First-principles data

Compound  Space group  Case  Method  Remark  Result  lab value
Cr5B3  I4/mcm, No. 140  (001) in-plane biaxial strain of +1.5%  HSE06  -  volume 9.0 Å³ per atom  unstrained Cr5B3 (I4/mcm): volume = 9.91 Å³/atom (diffraction)
RhPd2Zn3Ga3  P-62m, No. 189  -  r2SCAN  -  colour CIELAB (L*) 81; colour CIELAB (a*) -2; colour CIELAB (b*) 9; colour CIELAB (C*) 9  -
CoAuAl2  P4/mmm, No. 123  -  r2SCAN  -  states at the Fermi level per eV per atom of its element (Co 3d) 0.20; states at the Fermi level per eV per atom of its element (Au 5d) 0.056; states at the Fermi level per eV per atom of its element (Al 3p) 0.13  -
Ti3WAl2  P4/mmm, No. 123  -  r2SCAN  -  energy of formation -0.32 eV per atom  -
FeGa2S4  I-4, No. 82  -  r2SCAN  -  Neel temperature 1.9 K; mean field temperature 8.3 K; Curie Weiss temperature -15 K; magnon bandwidth 1.3 meV  FeGa2S4 (P-3m1): Curie-Weiss temperature = -160 K (from the magnetic susceptibility)
CsTlPb(CO3)AtF  R3m, No. 160  -  r2SCAN  -  energy of formation -1.62 eV per atom  -
Zr10Ga6C  P-31m, No. 162  Ti_Zr defect (site 3 of 3), Ti doping level: 10%  PBEsol  -  density of states within about 0.4 eV of the Fermi level 0.845 states/eV per atom  -
MoNi  Cmcm, No. 63  -  r2SCAN  -  interband ε2 (3 eV) 28; interband ε2 (5 eV) 10  -
MgScRhO4  Imma, No. 74  free holes  HSE06 + SOC  -  Seebeck coefficient at 300 K (doping 1e+18 per cm³) 563 μV/K; Seebeck coefficient at 300 K (doping 1e+19 per cm³) 366 μV/K; Seebeck coefficient at 300 K (doping 1e+20 per cm³) 180 μV/K; Seebeck coefficient at 300 K (doping 1e+21 per cm³) 62 μV/K  -
La2Pd2O3N  Fmmm, No. 69  lattice parameters set to La2Ni2O3N values  PBEsol  -  density of states within about 0.2 eV of the Fermi level 0.212 states/eV per atom  -
Li2CdPuCl8  P2/m  -  r²SCAN+rVV10  -  site moments (Pu) 3.86 μB  -
LaPdSiH  P4/nmm  -  r2SCAN  -  volume 17.3 Å³ per atom  -
GeSiO4  I-4  temperature: 300, grain: 20  Boltzmann equation in PET-MAD, on a structure that the potential relaxed and DFT didn't  -  mean lattice thermal conductivity at 300 K by the Boltzmann equation in a learned potential 14.48 W/(m K); lattice thermal conductivity in its best direction at 300 K by the Boltzmann equation in a learned potential 16.14 W/(m K); lattice thermal conductivity in its worst direction at 300 K by the Boltzmann equation in a learned potential 11.14 W/(m K); ratio of the best direction's lattice thermal conductivity to the worst's at 300 K by the Boltzmann equation in a learned potential 1.45; mean lattice thermal conductivity with one isotope of each element at 300 K by the Boltzmann equation in a learned potential 14.64 W/(m K); mean width of the phonons, as a share of their frequency, at 300 K by the Boltzmann equation in a learned potential 1.60 %  -
CsRbCN2  Cm, No. 8  -  r2SCAN  -  energy above hull 13 meV/atom; cohesive energy 4.28 eV/atom; density 3.80 g/cm³  -
TaNiP8  P-31c  (10-11) surface, ending in half a plane of P over P and, on the other side, ending in half a plane of P over 3 P  r2SCAN  -  mean surface energy 1.27 J/m²; mean tensile surface stress averaged over directions 1.2 N/m  -
La4CuAl3O12  Im-3m, No. 229  -  r2SCAN  has imaginary modes  most imaginary phonon frequency -141 cm-1; highest phonon frequency 778 cm-1  -